We ran DFT (r2SCAN) on Pd₆AgAu₂ (C2/m) and found that its imaginary part of the interband dielectric function at 0.5 eV is 106, its imaginary part of the interband dielectric function at 0.75 eV is 52, its imaginary part of the interband dielectric function at 1 eV is 37, its imaginary part of the interband dielectric function at 1.25 eV is 29, its imaginary part of the interband dielectric function at 1.5 eV is 23 and its imaginary part of the interband dielectric function at 2 eV is 17.

When Rb2LiAsF6 (Fm-3m) (-2.4% uniaxial strain along [001]) is calculated with M06-SX, the computed band gap is 6.59 eV.

We ran DFT (r2SCAN) on Nb₂MoO₈ (P1) and found that its maximum longitudinal piezoelectric stress coefficient is 1.11 C/m², its piezoelectric coefficient d_33 maximized over crystal orientation is 6.6 pC/N, its max. shear d coefficient is 12.1 pC/N, its hydrostatic charge coefficient d_h (absolute value) is 3.6 pC/N, its largest longitudinal open-circuit electric field per unit uniaxial stress is 63.6 mV m/N and its largest squared thickness coupling factor is 5.5 %.

When the oxygen self-interstitial (Oᵢ) in disilver trioxide (Fdd2) (at the chemical potentials of the host's decomposition phases) is calculated with r²SCAN with HSE06 band edges (remark: further charges may be stable), the E_f(q = 0, E_F = E_VBM) is 1.18 eV.

When willemite-II Si3N4 (I-43d) is calculated with DFT-PBEsol (remark: without LO-TO splitting), the highest optical phonon frequency at Γ is 921 cm-1. Experimentally, Si3N4 (P63/m) has a highest zone-centre phonon of 1047 cm⁻¹ (Raman).

We ran DFT (r2SCAN) on PtGa₂Al₆ (Immm) and found that its ε′(633 nm) is 22 and its imaginary part of the dielectric function at 633 nm is 21.

When Sr₂SbH (P4/nmm) is calculated with Kwant, on bands from HSE06 with spin-orbit coupling (remark: or less, for an indirect gap, without phonons), the peak tunnelling current density under forward bias is -6 log₁₀ of A/cm².

When Li₂LaYTe₄ (P2/m) is calculated with DFT (r2SCAN), the mean bond length at the Li site for 6-fold coordination is 3.099 Å.

We ran DFT (r2SCAN) on LiNbO3-type magnesium metatitanate and found that its computed E_g (direct) is 4.06 eV. In experiments on MgTiO3 (R-3), the band gap is 3.7 eV (298 K).

When NaCaBN₂ (I4̄m2) is calculated with DFT-PBEsol, the computed lowest direct bandgap is 2.139 eV.

We ran DFT (r2SCAN) on ScPd₆In (P4/mmm) and found that its formation enthalpy is -0.68 eV per atom.

When 3C-SiC(110) contacted by SrGe is calculated with r²SCAN with HSE06 band edges (remark: this method failed its lab check), the Φ_Bn is 0.67 eV and the Φ_Bp is 1.56 eV.

When LaPS₄ (I4₁/acd) is calculated with r²SCAN+rVV10, the La root mean square displacement (1D RMSD) at 298 K is 0.103 Å, the P root mean square displacement (1D RMSD) at 298 K is 0.100 Å and the S root mean square displacement (1D RMSD) at 298 K is 0.116 Å.

We ran DFT (r2SCAN) on LaIr₃Ge₂ (P6/mmm) and found that its average volume per atom is 17.7 Å^3/atom.

We ran DFT (r2SCAN) on Fe2Ni3Ir2 (C2/m) and found that its Fermi-level density of states is 0.87 per eV per atom.

When Ca₂Pd₂In₃ (C2/m) is calculated with DFT (r2SCAN), the average partial charge on calcium by Bader partitioning is 1.38 e, the average partial charge on palladium by Bader partitioning is -1.16 e and the average partial charge on indium by Bader partitioning is -0.15 e.